First-principles data

Crystal, Space group, Case, experiment, Method, Remark, Result
Rh2Cd5, #55, -, -, "r²SCAN, from the Fermi surface", -, mean plasma frequency 3.93 eV
KAuSb, #63, -, -, GGA-PBEsol, -, volume 31.3 Å³ per atom
PrThB4C4, #83, -, -, "PBEsol, quasi-harmonic to first order", -, mean linear thermal expansion at 300 K by PBEsol 5.0 10⁻⁶/K; mean linear thermal expansion from 300 to 1000 K by PBEsol 6.4 10⁻⁶/K; mean Grüneisen parameter at 300 K by PBEsol 1.18
ordered Ba0.5Ca0.5Te, #141, -, -, r²SCAN+rVV10, -, density 4.74 g/cm³; cohesive energy 4.33 eV/atom
WIBr2, #63, -, -, r²SCAN+U+rVV10, -, density 6.02 g/cm³; energy above competing phases 12 meV/atom
RhPtCu2, P4/mmm, -, -, GGA-PBE, -, computed band gap 0.00 eV
La2O(CN2)2, #15, -, -, r²SCAN+rVV10, -, density 5.02 g/cm³; energy above competing phases -19 meV/atom; cohesive energy 6.62 eV/atom
RbGaTe2, #15, -, -, r²SCAN+rVV10, -, volume 37.4 Å³ per atom
NaSrSb, #189, -, -, r²SCAN with spin-orbit coupling, -, spin splitting at the valence edge in r2SCAN 0.000 meV; Rashba coefficient of the valence edge in r2SCAN 0.00 eV Å; spin splitting at the conduction edge in r2SCAN 0.000 meV; Rashba coefficient of the conduction edge in r2SCAN 0.00 eV Å; valley splitting of the valence edge in r2SCAN 0.000 meV
CsAgZrSe3, #63, -, -, r²SCAN+rVV10, -, density 5.69 g/cm³; energy above competing phases 35 meV/atom; cohesive energy 4.26 eV/atom
scheelite SrWO4, I41/a, -, bulk modulus 64 GPa, PET-OMAD-S (machine-learned potential), -, bulk modulus 69 GPa
BaCdAsF, #129, -, -, r²SCAN+rVV10, -, volume 23.0 Å³ per atom
Li2CrH7, Imm2, -, -, r²SCAN, -, net moment 0.00 μB per atom
ordered WSe0.5Te1.5, #6, "ultrathin sheet, layer count 1", -, optB88-vdW, -, cleavage energy 0.45 J/m²
CsBiO2, #15, temperature: 300, -, "Boltzmann equation in PET-MAD, on a structure that the potential relaxed and DFT didn't", -, "mean lattice thermal conductivity at 300 K by the Boltzmann equation in a learned potential 1.23 W/(m K); lattice thermal conductivity in its best direction at 300 K by the Boltzmann equation in a learned potential 2.16 W/(m K); lattice thermal conductivity in its worst direction at 300 K by the Boltzmann equation in a learned potential 0.48 W/(m K); ratio of the best direction's lattice thermal conductivity to the worst's at 300 K by the Boltzmann equation in a learned potential 4.49; mean lattice thermal conductivity with one isotope of each element at 300 K by the Boltzmann equation in a learned potential 1.23 W/(m K); mean width of the phonons, as a share of their frequency, at 300 K by the Boltzmann equation in a learned potential 4.8 %"
cristobalite-type BPO4, I-4, -, -, GGA-PBE, without LO-TO splitting, top optical phonon 1072 cm⁻¹
wurtzite InSb, #186, -, "InSb (F-43m): shear modulus 22.1 GPa (isotropic average of measured elastic constants); InSb (zincblende, F-43m): Young's modulus 61.9 GPa (isotropic polycrystal average)", BLYP, doubtful, shear modulus (Hill average) 16.84 GPa; Young's modulus (Hill average) 42.29 GPa; elastic constant C11 52.49 GPa; elastic constant C12 20.63 GPa; elastic constant C13 12.38 GPa; elastic constant C33 63.87 GPa
FeTa2Se6, #63, -, -, HSE, -, computed band gap 1.52 eV
Cu4VSeCl6, #216, -, -, r²SCAN+U, -, volume 23.8 Å³ per atom
Zn3BeTe4, #215, -, -, r²SCAN+rVV10, -, volume 26.6 Å³ per atom
KGdGeSe4, P21, -, -, r²SCAN+rVV10, -, net moment 0.00 μB per atom
Ca4MnO5, #166, -, -, r²SCAN+U, -, largest atomic moment 4.34 μB; magnetisation 0.00 T; lead of parallel spins over the best other order -4 meV per magnetic atom
NbZnAl2, #139, -, -, r²SCAN with the coupling to phonons, -, Sommerfeld coefficient γ in r2SCAN 2.59 mJ/(mol K²)
Li3Sb, Fm-3m, -, band gap 1.25 eV (β), GW (G0W0@PBE), -, computed band gap 1.37 eV
P2Se2S, Cmc21, -, -, vdW-DF3-opt2, -, computed band gap 1.16 eV
La2O2(CN2), #164, -, -, GGA-PBE, -, energy of formation -2.12 eV per atom
ordered In0.5Al0.5P, #156, "(0001) biaxial strain, ε = -4.5%", -, GGA-PBEsol, -, mean electron mass 0.36 electron masses
WO2, #160, "ultrathin sheet, 2L", -, PBE+D3(BJ), -, cleavage energy 0.50 J/m²
LaB4N5, #4, -, -, r²SCAN, -, energy of formation -1.40 eV per atom
Cs4(N3)3Br, P4/mbm, -, -, r²SCAN, -, "highest vibration at Γ, without the longitudinal shift 2096 cm⁻¹; scattering efficiency of the strongest Raman line between 120 and 400 cm⁻¹ 387.7 10⁻⁹ per cm and steradian; scattering efficiency of all the Raman lines between 120 and 400 cm⁻¹, longitudinal ones aside 808.5 10⁻⁹ per cm and steradian; share of the strongest Raman line between 120 and 400 cm⁻¹ in the spectrum's area 39 %"
AgCuAl2, #10, -, -, r²SCAN, -, computed band gap 0.00 eV
Rb2MnVF6, P-6m2, -, -, r²SCAN+U, -, density 4.10 g/cm³